Crystal; Space group; Method; Remark; Result; measured
Rh2HfIn; Fm-3m; r²SCAN; the magnetic order is undecided; "largest atomic magnetic moment 0.22 μB; magnetisation μ_0M 0.08 T; magnitude of the spin polarisation of the Fermi-level density of states 5 %; E(lowest non-FM order) − E(FM) 3 meV per magnetic atom"; -
NiHfO3; R-3; r2SCAN+U; -; "largest atomic magnetic moment 1.72 μB; magnetisation μ_0M 0.00 T; E(lowest non-FM order) − E(FM) -1.7 meV per magnetic atom"; -
CaCuF4; I4/mcm; HSE; the magnetic order is undecided; "largest atomic magnetic moment 0.82 μB; magnetisation μ_0M 0.00 T; E(lowest non-FM order) − E(FM) -1 meV per magnetic atom"; -
SrScO; P2/m; r²SCAN; -; "largest atomic magnetic moment 0.17 μB; magnetisation μ_0M 0.00 T; magnitude of the spin polarisation of the Fermi-level density of states 4 %; E(lowest non-FM order) − E(FM) 46 meV per magnetic atom"; -
TlSr2OsMo2O12; C2/c; r²SCAN; the magnetic order is undecided; "largest atomic magnetic moment 0.31 μB; magnetisation μ_0M 0.04 T; E(lowest non-FM order) − E(FM) 0.0 meV per magnetic atom"; -
Sr4CoN3; Pmmm; r²SCAN; -; "largest atomic magnetic moment 2.07 μB; magnetisation μ_0M 0.00 T; magnitude of the spin polarisation of the Fermi-level density of states 21 %; E(lowest non-FM order) − E(FM) -56 meV per magnetic atom"; -
VMn8Si2B9; Cmcm; r²SCAN; the magnetic order is undecided; "largest atomic magnetic moment 2.25 μB; magnetisation μ_0M 0.96 T; E(lowest non-FM order) − E(FM) 1 meV per magnetic atom"; -
potassium electro-sodalite (K4Al3Si3O12); -; r²SCAN; the magnetic order is undecided; "largest atomic magnetic moment 0.01 μB; magnetisation μ_0M 0.03 T; magnitude of the spin polarisation of the Fermi-level density of states 21 %"; -
NiV9O15; P-1; r²SCAN; the magnetic order is undecided; "largest atomic magnetic moment 1.50 μB; magnetisation μ_0M 0.71 T; magnitude of the spin polarisation of the Fermi-level density of states 100 %; E(lowest non-FM order) − E(FM) -23 meV per magnetic atom"; -
NiMnP2O7; C2; r2SCAN+U; -; "largest atomic magnetic moment 4.24 μB; magnetisation μ_0M 0.00 T; E(lowest non-FM order) − E(FM) -3 meV per magnetic atom"; -
DyMnSi; Pnma; r²SCAN; 4f moments left out; "largest atomic magnetic moment 3.62 μB; magnetisation μ_0M 0.00 T; magnitude of the spin polarisation of the Fermi-level density of states 0.00 %; E(lowest non-FM order) − E(FM) -132 meV per magnetic atom"; ordered moment = 9.1 μB (for Dy, give or take 0.2, at 2 K, by neutron diffraction, on a powder)
Co4GeB; Pnma; r²SCAN; the magnetic order is undecided; "largest atomic magnetic moment 1.46 μB; magnetisation μ_0M 0.00 T; magnitude of the spin polarisation of the Fermi-level density of states 0.00 %; E(lowest non-FM order) − E(FM) -2 meV per magnetic atom"; -